With DFT (r2SCAN), we obtain for V2Fe3Ge2 (R3m) a calculated band gap of 0.46 eV.
With r2SCAN+rVV10, we obtain for the W(111)/1L-GeSe contact (remark: the sheet didn't stay whole) a work of adhesion W_adh for rigid separation of 4.40 J m⁻² and a contact work function of 4.21 eV.
With GLLB-SC, we obtain for zinc-blende CdSe (F-43m, #216) ([111] axis strained uniaxially by -0.8%) a calculated band gap of 1.35 eV. As measured, unstrained CdSe (sphalerite, F-43m) has a band gap of 1.7 eV (300 K, direct).
Calculations on the 193Ir Mössbauer effect in SrIr2Zn2 (I4/mmm, #139) with DFT (r2SCAN) yield an iridium isomer shift referenced to metallic iridium of 1.70 mm/s.
With WC, we obtain for a (100) thin film of MnAu3 (approx. thickness 8 Å, Pd instead of the outermost Au) a density of states N(E) averaged over approximately E_F ± 0.2 eV of 0.338 states/eV per atom, a spin polarisation in the vicinity of the Fermi level of -2.73 % and a maximum local spin moment of 4.450 μB.
With PBEsol+DMFT, we obtain for Fe2CoPt3 (P2/m) a largest paramagnetic-state d-shell local moment at long times of 2.708 μB and a largest equal-time local magnetic moment of any d shell of 2.900 μB.
Calculations on BaCuAuSn2 (I-4m2, #119) with DFT (r2SCAN) yield an unscreened Drude plasma frequency ħω_p of 5.05 eV, a lowest principal unscreened plasma frequency of 4.90 eV, a lowest plasmon energy ħω_pl of 11.63 eV, a fraction of incident sunlight absorbed by an opaque specimen of 45 %, a T_vis of a 10 nm film of 26 % and a spectral width of the hyperbolic regime of 0.00 eV.
Calculations on La5Ga2Te2 (Cmce) with r2SCAN+rVV10 yield a plasma energy of 1.41 eV, a root mean square (RMS) electron velocity on the Fermi surface of 2.09 ×10⁵ m/s, a ρ_0 × λ of 56.6 ×10⁻¹⁶ Ω m², a smallest principal plasma frequency of 1.28 eV, a Drude plasma energy (maximum over directions) of 1.52 eV and a ρ_0λ along the best axis of 51.8 ×10⁻¹⁶ Ω m².
Calculations on Zr2CoCu (P4/mmm, #123) with DFT (r2SCAN) yield a real relative permittivity (n² − k²) at 633 nm of 0.28 and an imaginary part of the dielectric constant at a wavelength of 633 nm of 14.
Calculations on C14H20N2O10 (P-1) with r2SCAN+rVV10 yield a ratio of bulk modulus to shear modulus of 1.73, a longitudinal sound velocity of 4.17 km/s, a shear wave velocity of 2.38 km/s, an average sound velocity of 2.65 km/s, a Debye temperature θ_D of 388 K and a minimum phonon thermal conductivity of 1.2 W/m·K.
With DFT (PBEsol), we obtain for SrZrO3 (Pnma, #62) ([100] axis strained uniaxially by +1.2%) a cell volume per atom of 13.7 Å³/atom. Measurements on unstrained SrZrO3 (Pnma) find a volume of 13.79 Å³/atom (diffraction).
Calculations on FeAlTiO5 (Cmc2_1, #36) with r2SCAN+U yield an average phonon frequency of the Fe atoms of 260 cm⁻¹, an average phonon frequency of the Al atoms of 393 cm⁻¹, an average phonon frequency of the Ti atoms of 336 cm⁻¹ and an average phonon frequency of the O atoms of 463 cm⁻¹.
Calculations on Sn4SbSe7 (Cm) with r2SCAN+rVV10 yield a ΔH_f of -0.39 eV per atom.
With r2SCAN+rVV10, we obtain for Zr3GeO8(103) [I-42m] grown on Fe(110) [Im-3m] (remark: this method missed its lab check) an out-of-plane optical permittivity ε_∞,⊥ of the film of 4.69.
With r2SCAN+U, we obtain for Cr2(PO4)3 (R-3, #148) a mean Bader effective charge Q_B of Cr of 2.25 e, a mean Bader effective charge Q_B of P of 3.91 e and a mean Bader effective charge Q_B of O of -1.35 e.
With r2SCAN with HSE06 band edges, we obtain for antisite B on the S sublattice (BS) in SrB2S4 (P2_1/c, #14) (Wyckoff 4e, fractional coordinates (0.47, 0.2, 0.06), defect formation energy minimized over allowed chemical potentials) (remark: further charges may be stable) a formation energy in the -3 charge state with the Fermi level at the valence band maximum of 12.52 eV.